- Sr2CaZn6 (P6/mmm, #191): r2SCAN Sr 4d projected DOS at the Fermi level (states/eV per Sr atom) 1.00, Ca 3d projected DOS at the Fermi level (states/eV per Ca atom) 0.69, Zn 3d projected DOS at the Fermi level (states/eV per Zn atom) 0.006
- Sc4Ti2C3S3 (C2/c): r2SCAN shortest Ti–C bond length 2.14 Å, shortest Sc–C bond length 2.30 Å, shortest Sc–S bond length 2.59 Å
- Ca2Cu4ZnGe3 (P-4m2, #115): r2SCAN occupation n_4p per Ge atom 3.7, occupied Ge 4p band centre relative to EF -2.89 eV
- Mg5NbRh6 (Cmmm), (132) surface: r2SCAN E_vac − EF 4.26 eV
- HfGeO4 (Cmmm), -3.6% biaxial strain in the (100) plane: LAK strong-absorption onset (α = 10 μm⁻¹) 5.856 eV, power reflection coefficient at 589 nm 11.57 %, RI at 589 nm 2.031, extinction coefficient κ (λ = 589 nm) 0.000, RI at 193 nm 2.514, extinction coefficient κ (λ = 193 nm) 0.462
- La3Al2O7 (I4/mmm, #139), point defect In_Al, 1 in 8: r2SCAN DOS near EF (about ±0.4 eV) 0.148 states/eV per atom
- LiPbVO4 (P2_1/m, #11): r²SCAN+rVV10 effective hole mass for density of states calculations 7.4 m₀, effective density of states at the valence band edge at 300 K 5.1e+20 cm^-3, VB1–VB2 splitting 0.14 eV
- C2H10Ce2F10N2 (C2/c, #15), conduction-band electrons: HSE06 with spin–orbit coupling (remark: The electrons are so heavy that they may hop rather than move in bands, which the calculation assumes) largest ratio of power factor to scattering time at 300 K 1.1 ×10¹⁰ W/(m K² s), largest ratio of power factor to scattering time at 600 K 0.80 ×10¹⁰ W/(m K² s), largest ratio of power factor to scattering time at 900 K 0.63 ×10¹⁰ W/(m K² s)
- Nb2Co2InSb (I-42d, #122), hole transport: HSE06 with spin–orbit coupling maximum PF/τ at 300 K with a Seebeck coefficient of at least 100 μV/K in magnitude 5.4 ×10¹⁰ W/(m K² s)
- LaYBi2 (R-3m), +1% biaxial strain in the (10-10) plane, other dimensions held: PBEsol calculated VBM–CBM gap 0.00 eV
- β-gallium(II) sulfide: PET-OMat-S+D3(BJ) (machine-learned potential) lowest Γ-point phonon frequency excluding acoustic modes (imaginary reported as negative) 26.02 1/cm, mean phonon thermal conductivity κph at a temperature of 300 K 21.41 W m-1 K-1, in-plane (⊥ c) lattice thermal conductivity at 300 K 31.10 W m-1 K-1, lattice contribution to the c-axis thermal conductivity at 300 K 2.015 W m-1 K-1, Tr(κL)/3 at 300 K with zero isotopic mass variance 22.75 W m-1 K-1; vs experimental value: thermal conductivity 10 W/(m K) (single crystal, in the basal plane, 295 K, steady-state heat flow)
- TlBa2IrTa2O9 (P-3m1, #164): r2SCAN theoretical density 9.77 g/cc, energy above the lowest-energy combination of other phases 48 meV/atom, cohesive energy (E_coh) 6.24 eV/atom